Simulation summary

MnFeCoSi [F-43m] was studied in BEEF-vdW, where its magnetization M equals 1.00 μB per atom. Experimentally, MnFeCoSi (F-43m) has a saturation moment per atom of 0.925 μB (quaternary Heusler, Y-type (LiMgPdSn)). Within r2SCAN+rVV10, tetragonal AgY2LiTe4 [P-4] is found to have a magnetization M of 0.00 μB per atom. cubic NbURb2O6 [Fm-3m] was studied in r2SCAN+U, where its magnetization M equals 0.00 μB per atom. NbNi15Al4 [P4/mmm] was studied in DFT (r2SCAN), where its magnetization M equals 0.13 μB per atom. Within hybrid DFT (HSE06), BaFeF4 [Cmc21] (remark: in its own antiferromagnetic order) is found to have a magnetization M of 0.00 μB per atom. Within DFT (r2SCAN), orthorhombic PaInO4 [Pbcn] is found to have a magnetization M of 0.00 μB per atom. Ge-I was studied in DFT (r2SCAN), where its magnetization M equals 0.00 μB per atom. Within DFT (r2SCAN), tetragonal Al2ZnCu3Si5AsP12 [I-4] is found to have a magnetization M of 0.00 μB per atom. Within DFT (r2SCAN), orthorhombic Ga3CrV12 [Pmmm] is found to have a magnetization M of 0.25 μB per atom. wurtzite LiBr [P63mc] was studied in DFT (r2SCAN), where its magnetization M equals 0.00 μB per atom. rhombohedral EuRb4Br6 [R-3c] was studied in r2SCAN+rVV10, where its magnetization M equals 0.64 μB per atom. Within DFT (r2SCAN), tetragonal Bi4Pd15Rh [P4/mmm] is found to have a magnetization M of 0.00 μB per atom.